First-principles data

In the lab, P0.5As0.5 (alloy, Cmce) shows a band gap of 0.26 eV (absorption edge from polarised infrared reflection). AsP (P3m1) was studied in hybrid DFT (HSE06), where its theoretical smallest direct band-gap energy Eg,dir equals 1.85 eV, its theoretical Eg (with SOC) equals 0.16 eV and its theoretical spin-orbit-corrected direct band-gap energy equals 1.84 eV.